Experiment gives Nb (Im-3m) a = 3.301 Å (cubic) and a density of 8.57 g/cm³ (cubic, 298 K). Within PBEsol, Nb [Im-3m] is found to have a lattice parameter a of 3.270 Å, a theoretical density of 8.824 g/cm3, an avg. NN distance r_NN of 2.832 Å, a shortest bond length from Nb to its first coordination sphere of 2.832 Å and a longest center-to-vertex distance in the Nb coordination polyhedron of 2.832 Å. As measured, LaCuO2 (R-3m) at ambient pressure has a = 3.83, c = 17.1 Å (diffraction). delafossite LaCuO2 [R-3m] (at 4 GPa) was studied in r2SCAN, where its lattice parameter a equals 3.795 Å, its cell length c equals 16.81 Å, its theoretical density equals 5.572 g/cm3, its avg. NN distance r_NN equals 1.945 Å, its shortest bond length from O to its first coordination sphere equals 1.789 Å and its longest center-to-vertex distance in the O coordination polyhedron equals 1.789 Å. In experiments on MgAg (Pm-3m), a = 3.313 Å (295 K) and the density is 6.07 g/cm³ (beta', single crystal, 200 K). Within PBEsol, B2 MgAg [Pm-3m] is found to have a lattice parameter a of 3.283 Å, a theoretical density of 6.205 g/cm3, an avg. NN distance r_NN of 2.843 Å and an average distance from Ag to its 8 nearest neighbors of 2.843 Å. Within PBEsol, S_Cl in matlockite-type BaClF (1 in every 8 substituted) is found to have a lattice parameter a of 4.366 Å, a cell length c of 7.231 Å, an average of the 9 shortest interatomic distances from the doping site of 3.264 Å and a ΔV/V (per-atom volumes) of 0.467 %. Within r2SCAN, Ta_Nb (site 1 of 5) in C2NbSi [Pm] (10% Ta-doped) is found to have a lattice parameter a of 5.929 Å, a b-axis length of 3.210 Å, a cell length c of 12.62 Å, an average of the 5 shortest interatomic distances from the doping site of 2.150 Å and a ΔV/V (per-atom volumes) of -0.062 %. C3Nb2Ta [Immm] was studied in PBE, where its lattice parameter a equals 3.170 Å, its b-axis length equals 4.482 Å, its cell length c equals 9.514 Å, its theoretical density equals 9.896 g/cm3, its avg. NN distance r_NN equals 2.233 Å and its minimum nearest-neighbour distance equals 2.225 Å. CMoNNb [P3m1] was studied in PBEsol, where its lattice parameter a equals 2.905 Å, its cell length c equals 5.746 Å, its theoretical density equals 8.496 g/cm3 and its avg. NN distance r_NN equals 2.189 Å. Experiment gives SrS (Fm-3m) at ambient pressure a density of 3.643 g/cm³. Experiment gives SrS (cubic, Fm-3m) at ambient pressure a = 6.02 Å. rock-salt SrS [Fm-3m] (at 2 GPa) was studied in PBEsol, where its lattice parameter a equals 5.908 Å, its theoretical density equals 3.856 g/cm3, its avg. NN distance r_NN equals 2.954 Å, its shortest bond length from Sr to its first coordination sphere equals 2.954 Å, its longest center-to-vertex distance in the Sr coordination polyhedron equals 2.954 Å and its relative change in volume ΔV/V_0 equals -3.418 %. In experiments on unstrained CSi (6H, P63mc), the density is 3.22 g/cm³ (ceramic, hot pressed, 92% 6H with minor other polytypes, minimal porosity). CSi [P3m1] (-0.75% isotropic strain within the (0001) plane) was studied in PBEsol, where its lattice parameter a equals 3.058 Å, its cell length c equals 7.845 Å, its theoretical density equals 3.144 g/cm3, its avg. NN distance r_NN equals 1.789 Å, its shortest bond length from C to its first coordination sphere equals 1.602 Å and its longest center-to-vertex distance in the C coordination polyhedron equals 1.884 Å. AlAsBN [R3m] (-1% isotropic strain within the (0001) plane) was studied in PBEsol, where its lattice parameter a equals 3.218 Å, its cell length c equals 16.30 Å, its theoretical density equals 4.316 g/cm3, its avg. NN distance r_NN equals 1.784 Å, its shortest bond length from N to its first coordination sphere equals 1.580 Å and its longest center-to-vertex distance in the N coordination polyhedron equals 1.580 Å. Ta2O5 [Cmmm] was studied in PBE, where its lattice parameter a equals 3.871 Å, its b-axis length equals 13.14 Å and its cell length c equals 3.889 Å. Experimentally, BeSe (sphalerite, F-43m) at ambient pressure has a = 5.139 Å (298 K) and a density of 4.315 g/cm³. B3 BeSe (at 4 GPa) was studied in PBEsol, where its lattice parameter a equals 5.052 Å, its theoretical density equals 4.534 g/cm3, its avg. NN distance r_NN equals 2.187 Å, its shortest bond length from Se to its first coordination sphere equals 2.187 Å, its longest center-to-vertex distance in the Se coordination polyhedron equals 2.187 Å and its relative change in volume ΔV/V_0 equals -4.467 %. When AlP (F-43m) is measured, a = 5.45 Å (zincblende, 298 K) and the density is 2.42 g/cm³. zinc-blende AlP [F-43m] was studied in PBEsol, where its lattice parameter a equals 5.467 Å, its theoretical density equals 2.355 g/cm3 and its avg. NN distance r_NN equals 2.367 Å. In experiments on BeTe (F-43m), a = 5.63 Å (zincblende) and the density is 5.09 g/cm³. Within PBEsol, BeTe [F-43m] is found to have a lattice parameter a of 5.612 Å, a theoretical density of 5.134 g/cm3, an avg. NN distance r_NN of 2.430 Å, a shortest bond length from Te to its first coordination sphere of 2.430 Å and a longest center-to-vertex distance in the Te coordination polyhedron of 2.430 Å. Within PBE, Fe3Co [Cmmm] is found to have a lattice parameter a of 2.837 Å, a b-axis length of 4.029 Å, a cell length c of 8.048 Å, a theoretical density of 8.175 g/cm3, an avg. NN distance r_NN of 2.453 Å and a shortest bond length from Fe to its first coordination sphere of 2.449 Å. In experiments on Au (face-centred cubic, Fm-3m) at ambient pressure, a = 4.079 Å (X-ray diffraction). In experiments on Au (native gold, Fm-3m) at ambient pressure, the density is 19.3 g/cm³. Within PBEsol, Au [Fm-3m] (at 4.5 GPa) is found to have a lattice parameter a of 4.048 Å, a theoretical density of 19.73 g/cm3, an avg. NN distance r_NN of 2.862 Å, a shortest bond length from Au to its first coordination sphere of 2.862 Å, a longest center-to-vertex distance in the Au coordination polyhedron of 2.862 Å and a relative change in volume ΔV/V_0 of -2.338 %.